Experimental results

formula, source, unit cell volume [Å³]
"SnS2 (CdI2 type, P-3m1, Z = 1)", measured, 68
"Ti5P4O20 (P212121, Z = 4, 293 K, diffraction)", measured, 1380
"Yb7Au3 (P63mc, 20 atoms per cell, diffraction)", measured, 607
"Gd2Co7 (α, Ce2Ni7 type, P63/mmc, Z = 4)", measured, 528
"GaH2C2NCl3 (P21/c, Z = 4, 123 K, diffraction)", measured, 659
"C12H16CoN6O2S2 (P-1, Z = 1, 293 K, diffraction)", measured, 432
"PdO (tetragonal, P42/mmc, Z = 2)", measured, 49
"CdAu (Pm-3m, Z = 1)", measured, 37
"Na2Au (C16, I4/mcm, Z = 4)", measured, 304
"K4BaU3O12 (Im-3m, Z = 2, diffraction)", measured, 664
"NaWF6 (Fm-3m, 32 atoms per cell, powder X-ray diffraction)", measured, 547
"EuSe (Fm-3m, 8 atoms per cell, 298 K)", measured, 237